Simulation summary

According to r²SCANh, wittichenite (BiCu3S3) has an energy of formation of -0.33 eV per atom. Experiment gives BiCu3S3 (P212121) a formation enthalpy of -209.9 kJ/mol (298 K, EMF).
At the r²SCAN shifted to the HSE06 gap level, TlI-type silver(I) chloride (Cmcm) shows a refractive index at 589 nm (along a) of 2.25, a refractive index at 589 nm (along b) of 2.14 and a refractive index at 589 nm (along c) of 2.23. Experimentally, AgCl (Fm-3m) has a refractive index of 2.071 (at 589.3 nm). Experimentally, AgCl (chlorargyrite, Fm-3m) has a refractive index of 2.071 (at 589 nm).
According to PET-OMat-S (machine-learned potential), Zr2Ir2Cu (C2/c) has an energy of formation of -0.62 eV per atom.
According to r2SCAN meta-GGA, Sr2LaOsO6 (P2_1/c) has a mean Bader charge (Sr) of 1.62 e, a mean Bader charge (La) of 2.08 e, a mean Bader charge (Os) of 2.35 e and a mean Bader charge (O) of -1.28 e.
According to r2SCAN meta-GGA, Hf2MnIr (P4/mmm) has a reflectance (450 nm) of 53 %, a reflectance (550 nm) of 52 %, a reflectance (633 nm) of 52 % and a reflectance (650 nm) of 51 %.
According to HSE06 hybrid DFT, WTaAs3 (C2/m) has a calculated band gap of 0.00 eV.
At the r2SCAN meta-GGA level, Mg2AsN3(010) (Cmc2_1) (top layer N, then Mg2As) shows a surface energy of 1.51 J/m².
At the r²SCAN+rVV10 level, ZnGaAlTe4 (I-4) shows a field gradient Vzz (Zn) of 0.097 ×10²¹ V/m², a field gradient's asymmetry (Zn) of 0.00, a quadrupole coupling size (Zn) of 0.287 MHz, a highest NQR line (Zn) of 0.086 MHz, a field gradient Vzz (Ga) of -0.176 ×10²¹ V/m² and a field gradient's asymmetry (Ga) of 0.00.
According to r2SCAN meta-GGA, CaAg6Al4 (P-6m2) has an energy of formation of -0.12 eV per atom.
According to r²SCAN+rVV10, BaSr5Te6(131) (C2/m) (top layer BaSr5Te6, then BaSr5Te6, from the bulk band edges) has a surface ionization energy of 4.65 eV.
According to r2SCAN meta-GGA, Li3SbS4 (I-42m) has a mean electron mass of 1.10 electron masses.
At the HSE06 hybrid DFT level, Ga7P2Bi4Sb (R3m) (remark: doubtful: it includes the strain energy of another functional's geometry) shows an energy of formation of -0.11 eV per atom.
According to optB86b-vdW, Y3PdNiCuAl3 (P-6) has a volume of 18.9 Å³ per atom.
According to DFT-LDA, FePtRhGe (F-43m) has a volume of 13.4 Å³ per atom.
At the r²SCAN+U+rVV10 level, Rb2CrSnBr6 (I4/mmm) shows a mean Bader charge (Rb) of 0.89 e, a mean Bader charge (Cr) of 1.25 e, a mean Bader charge (Sn) of 1.22 e and a mean Bader charge (Br) of -0.71 e.
According to r²SCAN+U shifted to the HSE06 gap, BaW2O6 (C2/m) has a refractive index at long wavelengths of 2.10, an electronic permittivity of 4.41, a refractive index at 589 nm of 2.35, a birefringence at long wavelengths of 0.342, a birefringence at 589 nm of 0.700 and an onset of direct absorption at 1 per μm of 1.97 eV.
At the r2SCAN meta-GGA level, Y2ScAg (P4mm) shows a net moment of 0.00 μB per atom.
According to DFT (PBEsol), BaPbUCoO6 (P4/nmm) has an energy of formation of -2.25 eV per atom.
At the PBEsol+SOC level, Sc4GeAsTe2 (P2/m) shows a density of states within about 0.2 eV of the Fermi level of 0.348 states/eV per atom.
At the r2SCAN meta-GGA level, SRO (SrRuO3) (C2/m) (absolute temperature 600 K) shows a median speed (heat carriers along the best direction) of 2.7 km/s and a median lifetime (heat carriers along the best direction) of 2.2 ps.
According to r2SCAN meta-GGA, Sr2NiCuGa2 (Ibam) has an electrons per atom (filled shells, Ga 4p) of 2.9 and a band centre from the Fermi level (filled shells, Ga 4p) of -2.10 eV.
According to r2SCAN meta-GGA, Ba2Mg3Zn (R-3m) has a density of states within about 0.2 eV of the Fermi level of 1.012 states/eV per atom, a Drude plasma energy (mean over directions) of 3.592 eV, a Drude plasma energy (in the basal plane) of 3.442 eV, a Drude plasma energy (along c) of 3.873 eV, a resistivity times mean free path, ρλ (mean over directions) of 14.26 10⁻¹⁶ Ω m² and a resistivity times mean free path, ρλ (in the basal plane) of 15.83 10⁻¹⁶ Ω m².
According to DFT (PBEsol), WNb6Pd (I4/mmm) has a volume of 16.9 Å³ per atom.
According to r²SCAN+rVV10 shifted to the HSE06 gap, C7H3AgN2O6 (P2_1/c) has a refractive index at 589 nm (along b) of 1.86, a refractive index at 589 nm (at 31° from a) of 2.01 and a refractive index at 589 nm (at 36° from c) of 2.18.
According to WC, Se (Pm-3m) has a bulk modulus of 79 GPa. Measurements on Se (P3121) find a bulk modulus of 8.3 GPa (298 K).
According to r2SCAN meta-GGA, Sr2BiAlS5 (Cmc2_1) has a largest shear thickness coupling k2 of 1.8 %, a largest clamped film e31f of 0.32 C/m² and a largest harvesting figure of 0.49 GPa.
At the r²SCAN+rVV10 level, C7H15BrN2O (P21) shows a field gradient Vzz (O) of -16.5 ×10²¹ V/m², a field gradient's asymmetry (O) of 0.95, a quadrupole coupling size (O) of 10.2 MHz, a highest NQR line (O) of 2.73 MHz, a field gradient Vzz (Br) of 4.33 ×10²¹ V/m² and a field gradient's asymmetry (Br) of 0.54.
At the PET-OMAD-S (machine-learned potential) level, MgCuZn2 (P4/mmm) shows an elastic constant C44 of 67.64 GPa, a Poisson's ratio (Hill average) of 0.326, a longitudinal speed of sound in a polycrystal of 4.375 km/s, a transverse speed of sound in a polycrystal of 2.224 km/s and an elastic Debye temperature of 304.8 K.
At the HSE06 + SOC level, holes in the valence band of KNaO (P4/nmm) shows a Seebeck coefficient at 300 K (doping 1e+18 per cm³) of 718 μV/K, a Seebeck coefficient at 300 K (doping 1e+19 per cm³) of 521 μV/K, a Seebeck coefficient at 300 K (doping 1e+20 per cm³) of 326 μV/K and a Seebeck coefficient at 300 K (doping 1e+21 per cm³) of 151 μV/K.
At the PET-OMat-S (machine-learned potential) level, CrMn2Fe (Fm-3m) shows a volume of 11.6 Å³ per atom.
According to r2SCAN meta-GGA, melt-quenched amorphous Sr0.49Si0.41Y0.1O1.46 (remark: a learned potential made the glass) has a calculated gap with tail states of 4.362 eV.
At the r2SCAN meta-GGA level, Mn3Fe2Ge3 (P63/mcm) shows an elastic constant (C11) of 187 GPa, an elastic constant (C12) of 129 GPa, an elastic constant (C13) of 28.4 GPa, an elastic constant (C33) of 267 GPa and an elastic constant (C44) of 47.4 GPa.